formula  space group  system  measured  theory  result
KAlP4O12  C2/m  at 600 K  -  DFT-r2SCAN  frequency below which heat is carried (90%) 611 cm-1
C9H14ClN3O3  P21  -  -  r2SCAN+rVV10  electron density of states mass 13 m_e; effective density of conduction states at 300 K 1.2e+21 per cm³; distance to the next conduction band 0.00 eV; hole mass 8.8 m_e; hole density of states mass 11 m_e; effective density of valence states at 300 K 9.5e+20 per cm³
FePd5Cu4  P4/mmm  -  -  DFT-r2SCAN  states at the Fermi level 0.36 per eV per atom
CsMnF4·2H2O  C2/c  -  -  r2SCAN+U  rms displacement at 298 K (Cs, a) 0.171 Å; rms displacement at 298 K (Cs, b) 0.153 Å; rms displacement at 298 K (Cs, c) 0.182 Å; rms displacement at 298 K (Mn, a) 0.114 Å; rms displacement at 298 K (Mn, b) 0.140 Å; rms displacement at 298 K (Mn, c) 0.129 Å
AlMo4S8  R3m  -  -  DFT-r2SCAN  formation energy -1.0 eV per atom
Pca21 ZrO2 (100)/Fm-3m SrSe (100) junction  -  -  -  r2SCAN+rVV10 with HSE06 band edges  valence offset (film less substrate) -2.66 eV; conduction offset (film less substrate) -0.10 eV
YMg2Cu3  P63/mmc  -  -  DFT-r2SCAN  colour CIELAB (L*) 82; colour CIELAB (a*) 6; colour CIELAB (b*) 12; colour CIELAB (C*) 13
Pm-3n V3Sn(111) on P63/mmc Ru(0001)  -  -  -  r2SCAN+rVV10  work of separation 5.18 J/m²; shortest distance across 2.35 Å; contact potential -1.11 eV
Cu2In2O5  Pna21  -  -  DFT-r2SCAN  nearest neighbours (Cu–O) 1.92 Å; nearest neighbours (In–O) 2.13 Å
CaLa2O4  Fd-3m  -  -  r2SCAN+D3(BJ)  formation energy -3.4 eV per atom
K2Sc2TeS6  C2/m  -  -  r2SCAN+rVV10  shear modulus 26.2 GPa; Young's modulus 65.1 GPa; Poisson ratio 0.24; density 2.93 g/cm³; hydrostatic bulk modulus 40.6 GPa; universal anisotropy index 0.99
ScZrTi2P2  I4mm  -  -  r2SCAN+D3(BJ)  density of states within about 0.4 eV of the Fermi level 0.684 states/eV per atom
Sr2ZnInN  P21/m  -  -  r2SCAN+rVV10  bulk modulus 41 GPa
Y4SbAsSe2  P2/m  -  -  r2SCAN+rVV10  nearest neighbours (Y–As) 2.88 Å; nearest neighbours (Y–Se) 2.89 Å; nearest neighbours (Y–Sb) 2.98 Å
Pbam PbZrO3 (011) with a Pnna BiNbO4 (010) overlayer  -  -  -  r2SCAN+rVV10  work of separation 0.97 J/m²; shortest distance across 2.12 Å; interface dipole -1.56 eV
Ra3SrS4  Cmmm  -  -  DFT-HSE06  theoretical least direct gap 3.19 eV; theoretical band gap with spin-orbit coupling 2.95 eV; theoretical least direct gap with spin-orbit coupling 2.95 eV
SrSn(IO3)6  R-3  -  -  DFT-r2SCAN  volume 15 Å³ per atom
BaY2PdO5  P4/mbm  -  volume = 13.78 Å³/atom (diffraction)  DFT-r2SCAN  volume 14 Å³ per atom
RuNi4Ga5  P4/mmm  -  -  MACE-MPA-0 (machine-learned potential)  volume 13 Å³ per atom
ordered HgS0.5Se0.5  P-4m2  on the lattice of Cd2SSe  -  WC  theoretical band gap 0.0 eV
SrScCuSeTe2  Cmcm  (110) surface, 11.9 Å film  -  DFT-HSE06  theoretical band gap 1.5 eV
AgNp4O12  P-1  -  -  DFT-r2SCAN  effective density of valence states at 300 K 7.4e+20 per cm³; distance to the next valence band of its spin 0.18 eV; distance to the valence top of the other spin 0.46 eV
FrAlCr2O8  P-3m1  -  -  r2SCAN+U  mean Bader charge (Fr) 0.95 e; mean Bader charge (Al) 2.62 e; mean Bader charge (Cr) 2.24 e; mean Bader charge (O) -1.01 e
NdNiSn  Pnma  -  -  DFT-r2SCAN  plasma frequency 2.77 eV; rms Fermi velocity 2.81 ×10⁵ m/s; resistivity times mean free path 19.4 ×10⁻¹⁶ Ω m²; lowest plasma frequency 2.40 eV; highest plasma frequency 3.38 eV; resistivity times mean free path along best axis 12.5 ×10⁻¹⁶ Ω m²